First-principles data

- CoNi<sub>9</sub>Pt<sub>2</sub> (P4/mmm): DFT-r2SCAN shear modulus 94.3 GPa, Young's modulus 247 GPa, Poisson ratio 0.31, density 11.8 g/cm³, hydrostatic bulk modulus 219 GPa, universal anisotropy index 0.58
- fcc Ir (Fm-3m): DFT-r2SCAN shear modulus 239 GPa, Young's modulus 593 GPa, Poisson ratio 0.24, density 22.5 g/cm³, hydrostatic bulk modulus 380 GPa, universal anisotropy index 0.17 [measured: shear modulus = 221 GPa (fcc), Young's modulus = 510 GPa (in tension), Poisson's ratio = 0.26, density = 22.65 g/cm³ (native iridium), bulk modulus = 355 GPa (fcc, 300 K)]